DFT results

- Y₂CrS₄ [No. 29]: r²SCAN elastic stiffness constant C44 30.0 GPa, elastic stiffness constant C55 38.7 GPa, elastic stiffness constant C66 46.5 GPa
- chalcopyrite ZnSiP₂: optB86b-vdW E_f -0.33 eV atom⁻¹ [expt.: formation enthalpy = -123.9 kJ/mol]
- EuTiO3 [I4/mcm]: r²SCAN volume 11.8 A^3/atom [expt.: EuTiO3 (Pm-3m): volume = 11.91 Å³/atom (diffraction)]
- Mg₃Cu₄Ga [No. 139]: r²SCAN ρ_calc 5.699 g cm⁻³, mean nearest-neighbour distance 2.625 Å, lattice constant a 4.337 Å, length of lattice vector c 12.30 Å, average of the 8 shortest interatomic distances from the Ga site 2.603 Å
- Sr₂Zn₂SnSi [No. 187]: r²SCAN absorption cross section per particle volume (C_abs/V) for a small sphere immersed in water, 400 to 700 nm 16 μm²/μm³, absorption cross section per particle volume (C_abs/V) for a small sphere immersed in water, 700 to 1350 nm 3.0 μm²/μm³
- ZnSe0.964O0.036 [F-43m], random alloy: r²SCAN volume 22.2 A^3/atom
- ScWF₆ [No. 148]: r2SCAN+U theoretical min. direct gap 3.85 eV, theoretical energy gap including spin-orbit interaction 3.73 eV
- Mg₆ZnCoO₈ [No. 123]: r2SCAN+U DOS effective mass md* of the conduction band 18 m0, effective density of states in the conduction band at 300 K 1.8e+21 cm^-3, energy difference from the first conduction band to the next with the same spin 0.16 eV, effective mass of holes 1.5 m0, effective hole mass for density of states calculations 1.9 m0, effective density of states in the valence band at 300 K 6.5e+19 cm^-3
- MoRu₃Si₂ [No. 123]: HSE12s lowest optical phonon frequency at Γ (imaginary shown as negative) 51.36 1/cm
- MgCdSe2 [Pmn21]: DD-RSH-CAM theoretical Eg (DD-RSH-CAM) 3.09 eV
- C2/m Nb2Se(100) on P-3m1 Nd2O3(0001): r2SCAN+rVV10 minimum atom–atom distance between film and substrate 2.04 Å, interface dipole 1.19 eV
- Sc₂PBi [No. 194]: r²SCAN lowest optical phonon frequency at Γ (imaginary shown as negative) 58.59 1/cm
- Ba₄SeS₃ [No. 10], at a temperature of 300 K: r2SCAN+rVV10 phonon frequency at which cumulative κ_lat reaches 50% of the total 44 1/cm, phonon frequency at which cumulative κ_lat reaches 90% of the total 101 1/cm
- Ca₂YFe₄Cu₂Ge₆ [No. 139]: r²SCAN modulus of rigidity 46 GPa, modulus of elasticity in tension 119 GPa
- InGa3Al2N6 [C2], (100) surface, 9.6 Å film: HISS+SOC (remark: doubtful: it includes the strain energy of another functional's geometry) surface energy γ 2.18 J/m^2
- AgBi2S3F [P21/m]: r²SCAN volume 21.8 A^3/atom
- LaPtIn₃ [No. 107]: PBEsol bulk modulus B 79 GPa
- YAu₄Sn [No. 191]: r²SCAN Au–Au nearest-neighbor distance 2.75 Å, distance between the nearest yttrium and gold atoms 3.16 Å, distance between the nearest yttrium and tin atoms 3.17 Å
- CaAuIn₂ [No. 63]: r²SCAN relative change in cell parameter a (%) for a relative volume change of 1% 0.22, per cent change in b-axis length for a unit-cell volume change of 1 per cent 0.38, axial strain εc (%) at a volume strain of 1% 0.40
- La3PdCu2In3 [P-62m]: r²SCAN modulus of rigidity 24.4 GPa, modulus of elasticity in tension 65.8 GPa, Poisson ratio 0.35, ρ_calc 7.69 g cm⁻³, bulk modulus of elasticity 69.9 GPa, universal anisotropic index 2.7
- NaTl3Ce2S6 [C2/m]: r2SCAN+rVV10 shifted to the HSE06 gap refractive index extrapolated to infinite wavelength 2.76, high-frequency relative permittivity 7.61, real refractive index (589 nm) 3.36, optical anisotropy Δn in the long-wavelength limit 0.067, refractive-index anisotropy at 589 nm 0.042, lowest photon energy with direct absorption coefficient α_dir ≥ 1 μm⁻¹ 1.85 eV
- P-42₁m BaSe₃(100)/Fm-3m MgS(100), fit 2: r2SCAN+rVV10 with HSE06 band edges VBM of BaSe₃ relative to MgS 0.257 eV, CBM of BaSe₃ relative to MgS -1.72 eV
- α-Tl: PBE+D3 elastic stiffness c33 55.4 GPa, elastic stiffness c44 9.1 GPa, elastic stiffness c66 4.9 GPa [expt.: C33 = 52.8 GPa (single crystal, 300 K), C44 = 7.2 GPa (hexagonal, single crystal, 298 K), C66 = 2.7 GPa (hcp, 300 K)]
- Ca2Al2Se5 [P-3m1], at 300 K: r2SCAN+rVV10 phonon frequency at which cumulative κ_lat reaches 50% of the total 60 1/cm, phonon frequency at which cumulative κ_lat reaches 90% of the total 115 1/cm